Computed values

## La<sub>3</sub>GdO [Pm-3m]
r2SCAN+rVV10 results
cohesive energy: 5.23 eV/atom
states at Fermi level: 0.78 per eV per atom
unenhanced Sommerfeld coefficient: 9.20 mJ/(mol K²)
density: 7.08 g/cm³

## Co<sub>5</sub>Ir<sub>3</sub> [Cmmm]
r2SCAN meta-GGA results
energy above hull: 61 meV/atom
cohesive energy: 5.56 eV/atom
states at Fermi level: 0.82 per eV per atom
unenhanced Sommerfeld coefficient: 15.52 mJ/(mol K²)
density: 14.46 g/cm³
formation energy with spin-orbit coupling: 0.058 eV/atom

## SrNi<sub>5</sub>P<sub>3</sub> [Cmcm]
r2SCAN meta-GGA results
energy above hull: 0.0 meV/atom
cohesive energy: 4.68 eV/atom
states at Fermi level: 0.49 per eV per atom
unenhanced Sommerfeld coefficient: 10.35 mJ/(mol K²)
density: 6.52 g/cm³

## B<sub>42</sub>H<sub>16</sub>N<sub>13</sub>Si<sub>29</sub> glass (mass density 2.162 g cm⁻³)
r2SCAN+rVV10 results
remark: a learned potential made the glass
vibrational entropy at 300 K: 1.27 k_B per atom
zero-point energy: 126 meV/atom

## Pb2ZrTiO6 [P4mm]
r2SCAN meta-GGA results
isochoric heat capacity (50 K): 55 J/(mol K)
isochoric heat capacity (100 K): 107 J/(mol K)
isochoric heat capacity (200 K): 173 J/(mol K)
isochoric heat capacity (298 K): 204 J/(mol K)
isochoric heat capacity (600 K): 235 J/(mol K)
isochoric heat capacity (1000 K): 244 J/(mol K)

## TiTa<sub>8</sub>Nb<sub>2</sub> [C2/m]
r2SCAN meta-GGA results
energy above hull: 29 meV/atom
cohesive energy: 7.36 eV/atom
states at Fermi level: 1.35 per eV per atom
unenhanced Sommerfeld coefficient: 35.0 mJ/(mol K²)
density: 14.13 g/cm³
formation energy with spin-orbit coupling: 0.018 eV/atom

## Y2Ni7 [P63/mmc]
r2SCAN meta-GGA results
energy above hull: 0.0 meV/atom
cohesive energy: 4.87 eV/atom
states at Fermi level: 0.82 per eV per atom
unenhanced Sommerfeld coefficient: 17.37 mJ/(mol K²)
density: 7.86 g/cm³
experiment: Y2Ni7 (R-3m): Sommerfeld coefficient 52.29 mJ/(mol K²) (at low temperatures, by calorimetry, on a polycrystal)

## Ni4Zn [R-3m], (10-11) surface, 4.3 Å film
PBEsol+DMFT results
electronic heat capacity coefficient γ: 133.45 mJ/(mol K²)

## Ba<sub>7</sub>Pd(BO<sub>3</sub>)<sub>6</sub> [R-3]
r2SCAN meta-GGA results
isochoric heat capacity (50 K): 138 J/(mol K)
isochoric heat capacity (100 K): 291 J/(mol K)
isochoric heat capacity (200 K): 458 J/(mol K)
isochoric heat capacity (298 K): 554 J/(mol K)
isochoric heat capacity (600 K): 698 J/(mol K)
isochoric heat capacity (1000 K): 755 J/(mol K)

## LuScTa<sub>2</sub>O<sub>8</sub> [P2]
GGA-PBEsol results
mean electronic relative permittivity: 4.959
mean linear thermal expansion coefficient at 300 K: 2.670 10⁻⁶/K
mean Grüneisen parameter at 300 K: 0.471
heat capacity at constant pressure at 300 K: 228.4 J/(mol K)
entropy at 298.15 K: 235.8 J/(mol K)
long-wavelength refractive index (mean over directions): 2.227

## CaY<sub>3</sub>Zn<sub>4</sub> [P4/mmm]
r2SCAN meta-GGA results
energy above hull: 10 meV/atom
cohesive energy: 2.89 eV/atom
states at Fermi level: 0.58 per eV per atom
unenhanced Sommerfeld coefficient: 10.88 mJ/(mol K²)
density: 5.14 g/cm³

## ordered CuIn<sub>0.5</sub>Al<sub>0.5</sub>Te<sub>2</sub> [I-4]
r2SCAN+rVV10 results
isochoric heat capacity (50 K): 41.6 J/(mol K)
isochoric heat capacity (100 K): 71.2 J/(mol K)
isochoric heat capacity (200 K): 90.0 J/(mol K)
isochoric heat capacity (298 K): 95.2 J/(mol K)
isochoric heat capacity (600 K): 98.4 J/(mol K)
isochoric heat capacity (1000 K): 99.2 J/(mol K)

## WTiO<sub>4</sub> [I4<sub>1</sub>md]
PBEsol+DMFT results
electronic heat capacity coefficient γ: 8.520 mJ/(mol K²)

## Co10B3Sb [Fm-3m]
r2SCAN meta-GGA results
energy above hull: 88 meV/atom
cohesive energy: 4.93 eV/atom
states at Fermi level: 0.58 per eV per atom
unenhanced Sommerfeld coefficient: 19.2 mJ/(mol K²)
density: 8.67 g/cm³
formation energy with spin-orbit coupling: -0.047 eV/atom

## Sb10Se3 [R-3m]
r2SCAN+rVV10 results
energy above hull: 18 meV/atom
cohesive energy: 2.87 eV/atom
states at Fermi level: 0.08 per eV per atom
unenhanced Sommerfeld coefficient: 2.3 mJ/(mol K²)
density: 6.31 g/cm³
formation energy with spin-orbit coupling: -0.091 eV/atom

## FeNi<sub>6</sub>Sn [P-6m2]
r2SCAN meta-GGA results
energy above hull: 77 meV/atom
cohesive energy: 4.54 eV/atom
states at Fermi level: 0.85 per eV per atom
unenhanced Sommerfeld coefficient: 15.92 mJ/(mol K²)
density: 9.29 g/cm³
formation energy with spin-orbit coupling: -0.056 eV/atom